DFT-PBEsol run on Fe7Co2Al3 (space group Immm), Immm order with 33% unlike pairs finished: mean atomic volume = 11.2 Å³ per atom
PET-OMat-S (machine-learned potential) run on Zn3SSeTe (space group Imm2) finished: mean atomic volume = 24.3 Å³ per atom
r2SCAN+rVV10 run on InOF (space group Pmmn) finished: mean atomic volume = 12.7 Å³ per atom [measured: InOF (Fddd): volume 12.48 Å³/atom (diffraction)]
rev-vdW-DF2 run on PtTe2 (space group P63/mmc) finished: mean atomic volume = 25.8 Å³ per atom [measured: PtTe2 (P-3m1): volume 24.43 Å³/atom (diffraction)]
DFT (r2SCAN) run on ScRh2Zn (space group P4/mmm) finished: mean atomic volume = 14.8 Å³ per atom
DFT (r2SCAN) run on RbLi(NO3)2 (space group P-4m2) finished: mean atomic volume = 22.4 Å³ per atom
LAK run on ScHf5 (space group P-62m) finished: mean atomic volume = 23.6 Å³ per atom
DFT-PBEsol run on Au4In4SnBi (space group P3m1), 2 + 2 superlattice finished: mean atomic volume = 24.3 Å³ per atom